Computed values

| Compound | Symmetry | System | Method | Remark | Result | measured |
|---|---|---|---|---|---|---|
| Al₄Au₄Pd₅ | I4/m, #87 | - | r²SCAN | - | mean Pd Bader volume 18.3 Å³; mean Au Bader volume 20.8 Å³; mean Al Bader volume 6.0 Å³ | - |
| γ-GaSe | R3m, #160 | N replacing Se, 3a (0, 0, 0.29), allowed μi giving the lowest defect ΔHf | r2SCAN+rVV10 with HSE06 band edges | - | charge-state 0 formation energy (EF at the VB maximum) 2.31 eV; charge-state -1 formation energy (EF at the VB maximum) 2.39 eV | - |
| Zn₆PtRhSr₂ | Fm3̄m, #225 | - | r²SCAN | - | optical reflectivity R at 450 nm 41 %; optical reflectivity R at 550 nm 33 %; optical reflectivity R at 633 nm 34 %; optical reflectivity R at 650 nm 34 % | - |
| ordered Sc₀.₂₅Ga₀.₇₅N | Cm, #8 | Ho replacing Sc | r2SCAN with HSE06 band edges | 4f levels left out | (0/+) thermodynamic transition level above the valence band edge 0.27 eV; (0/+) thermodynamic transition level below the conduction band edge 3.12 eV | - |
| Zr₄CBi₂N | P3̄m1, #164 | - | r²SCAN | - | width of the energy range where the principal components of Re ε differ in sign 0.00 eV; absorptive part ε2 of the interband dielectric function averaged from 800 to 2500 nm 31 | - |
| MgCd2S3 | P-3m1 | +4.5% biaxial strain in the (0001) plane, other dimensions held | r²SCAN | without LO-TO splitting | maximum zone-center phonon frequency (no LO-TO splitting) 286 cm^-1 | - |
| Fe₁₅MnRb₁₆F₄₈ | Fmmm, #69 | - | HSE | - | calculated band gap 4.00 eV | - |
| I41/amd TaBO4(100) on I-42d ZnSnP2(101) | - | - | r2SCAN+rVV10 with HSE06 band edges | - | valence band offset (TaBO₄ relative to ZnSnP₂) -3.04 eV; conduction band offset (TaBO₄ relative to ZnSnP₂) 0.533 eV | - |
| Pd₂Zr₂P₃ | C2/m, #12 | - | r²SCAN | - | Drude plasma frequency 2.62 eV; √⟨v_F²⟩ 4.13 ×10⁵ m/s; product of electrical resistivity ρ and carrier mean free path λ 31.6 ×10⁻¹⁶ Ω m²; lowest Drude plasma frequency 2.29 eV; maximum Drude plasma frequency 3.08 eV; ρ0λ along the best axis 23.2 ×10⁻¹⁶ Ω m² | - |
| C₂₄H₁₈CuN₈O₂ | P1̄, #2 | - | r2SCAN+rVV10 | - | single-crystal elastic constant C45 -1.4 GPa; single-crystal elastic constant C46 -0.4 GPa; single-crystal elastic constant C56 -1.8 GPa | - |
| Al₄Co₂Mn | R3̄m, #166 | - | GGA-PBEsol | - | net spin moment 0.44 μB/atom | - |
| tetragonal LiMnO2 | I41/amd | - | HSE | - | calculated minimum direct energy gap 3.56 eV; density ρ 4.24 g/cm3; signed distance to the hull of all other phases (positive above) 7 meV per atom | LiMnO2 (orthorhombic, Pmmn): density = 4.2 g/cm³ |
| Pt₈Si | I4/mmm, #139 | - | r²SCAN | - | L* value 84; CIE a* 0.00; CIELAB b* 3; chroma in the CIE L*a*b* colour space 3 | - |
| HfBaSe₃ | Pnma, #62 | - | r²SCAN | - | r2SCAN high-frequency relative permittivity 7.34 | - |
| K2MgZr2Se6 | C2/m | - | r2SCAN+rVV10 | - | EFG Vzz (K) -1.79 ×10²¹ V/m²; K quadrupolar asymmetry parameter ηQ 0.04; magnitude of CQ(K) 2.60 MHz; maximum potassium nuclear quadrupole resonance (NQR) frequency 1.30 MHz; EFG Vzz (Mg) -0.152 ×10²¹ V/m²; Mg quadrupolar asymmetry parameter ηQ 0.30 | - |
| RuCaO₄ (111) | Pbcn, #60 | terminated by a half-occupied layer of O, with O, a half-occupied layer of O and 2 O beneath | r²SCAN | - | E − E_VBM of occupied surface states 0.38 eV; average surface stress (fxx + fyy)/2 (positive in tension) 1.2 N/m | - |
| orthoferrite SmFeO3 | Pnma | - | vdW-DF3-opt2 | - | formation enthalpy -2.60 eV/atom | formation enthalpy = -1367 kJ/mol (compiled experimental thermochemistry) |
| Ag₂Lu | I4/mmm, #139 | - | HSE | - | formation enthalpy -0.33 eV/atom | - |
| C₁₄H₁₄Au₂Cl₂FeO₂ | P1̄, #2 | - | r2SCAN+rVV10 | - | convex hull distance ΔE_hull 284 meV per atom; atomization energy per atom 4.71 eV/atom; density ρ 3.20 g/cm3; formation energy with SOC -0.095 eV/atom | - |
| β-ZnPrPO | R3̄m, #166 | - | r²SCAN | - | conduction-band density-of-states effective mass 2.4 m_e; conduction band effective density of states Nc at 300 K 9.5e+19 cm^-3; CB1–CB2 separation 0.35 eV; effective mass of holes 0.50 m_e; hole DOS effective mass 1.3 m_e; VB effective density of states at 300 K 3.8e+19 cm^-3 | - |
| Sr₆YScB₆O₁₈ | R3̄, #148 | - | r²SCAN | - | single-crystal elastic constant C15 8.0 GPa | - |
| Ag4In3Sn3 | P2/c | on the lattice of Ni4In3Sn3 | r²SCAN | - | density of states within about 0.4 eV of the Fermi energy 0.280 states/eV per atom | - |
| Sc₂CuCsS₄ | Cmcm, #63 | - | r²SCAN | - | mean net atomic charge of Cs from Bader analysis 0.78 e; mean net atomic charge of Cu from Bader analysis 0.48 e; mean net atomic charge of Sc from Bader analysis 1.88 e; mean net atomic charge of S from Bader analysis -1.25 e | - |
| amorphous Si₀.₅₇Al₀.₂₃B₀.₁₂Ba₀.₀₈O₀.₇₃₂N₀.₆₇₅ | - | - | r2SCAN+rVV10 | a learned potential made the glass | density ρ 3.033 g/cm3; E 123.715 GPa; mean number of nearest neighbours around a cation 4.203; mean bond length 1.886 Å; energy of formation ΔEf -2.035 eV/atom | - |